As measured, ZnSe (zinc blende, F-43m) at ambient pressure has a highest zone-centre phonon of 205 cm⁻¹ (powder, 300 K, Raman scattering). According to PBE, zinc-blende ZnSe (F-43m) (at 2 GPa) (remark: without LO-TO splitting) has a highest-frequency Γ mode without LO–TO splitting of 206 1/cm.
Experimentally, BeO (P63mc) has a band gap of 10.5 eV. According to HSE06@PBE, wurtzite BeO (P63mc) has a computed band-gap energy of 9.5 eV.
According to PBEsol, GaBNP (P3m1, trigonal) (biaxially strained by -1.5% in the (0001) plane) has a me* of 0.24 mₑ.
According to r2SCAN, PtBe (Pnma, orthorhombic) has a calculated density of 14.12 g/cm^3, a decomposition energy (negative if stable) of 164 meV per atom, an atomization energy per atom of 5.34 eV/atom and a Fermi-level density of states of 0.26 per eV per atom.
According to HSE06, Li₂Zn₄O₅ (I4̄, tetragonal) has a mean atomic volume of 11 Å^3/atom.
According to r2SCAN, Co2NiZn (Pmma) has a mean atomic volume of 11 Å^3/atom.
According to r2SCAN, half-Heusler HfPtSn has a calculated density of 12.80 g/cm^3, a decomposition energy (negative if stable) of -231 meV per atom and an atomization energy per atom of 6.19 eV/atom.
According to r2SCAN, FeCo₂Ni (Pm3̄m, cubic) has a calculated density of 8.68 g/cm^3, a decomposition energy (negative if stable) of 92 meV per atom, an atomization energy per atom of 4.72 eV/atom and a Fermi-level density of states of 0.72 per eV per atom.
According to r2SCAN, BeNH (P4/nmm) has a calculated density of 1.81 g/cm^3, a decomposition energy (negative if stable) of -12 meV per atom and an atomization energy per atom of 4.51 eV/atom.
At the PET-OMat-S (machine-learned potential) level, a 2D sheet of iron(II) iodide shows an in-plane ⟨Y2D⟩ of 27.52 N/m.
According to HSE06, Eu₂RuH₆ (Fm3̄m, cubic) has a HSE06 band gap of 1.84 eV.
According to PET-OMat-S (machine-learned potential), ZrMoC (I4₁md, tetragonal) has a mean atomic volume of 15 Å^3/atom.
According to PBEsol, aluminum-site germanium (GeAl) (14-fold site) in IrCu₂Al₃ (C2/m, monoclinic) (1 of 12 replaced) has a DOS within ~0.4 eV of EF of 0.276 states/eV per atom.
As measured, bulk RbI (rocksalt, Fm-3m) has a band gap of 6.1 eV. At the PBEsol+D3 level, the (110) face of B2 rubidium iodide (18.5 Å thick film) shows a computed band-gap energy of 3.3 eV.
At the r²SCAN+rVV10 level, a 2D sheet of rhombohedral chromium(III) chloride (number of layers: 1) shows an energy of cleavage of 0.2 J m-2.
According to PET-OMAD-S (machine-learned potential), L12 TaCo3 (Pm-3m) (remark: without LO-TO splitting) has a highest-frequency Γ mode without LO–TO splitting of 262 1/cm.